Simulation summary

| Formula | Symmetry | Theory | Remark | Result | experiment |
|---|---|---|---|---|---|
| Ba2Ho(BO3)2Cl | P21/m | DFT-HSE06 | 4f levels left out | calculated bandgap 5.82 eV | - |
| Al4NbY | F-43m | DFT-r2SCAN | - | absorptive part of the interband relative permittivity at 3 eV 23; absorptive part of the interband relative permittivity at 5 eV 13 | - |
| zinc(II) sulfide | P63mc | DFT-PBEsol | - | low-frequency dielectric constant 9.0 | ZnS (F-43m): static permittivity = 8.9 (300 K, oscillator fit to infrared reflectivity) |
| MnAgCl3 | R-3 | r²SCAN+U | - | energy separation to the next valence band of the same spin 0.00 eV | - |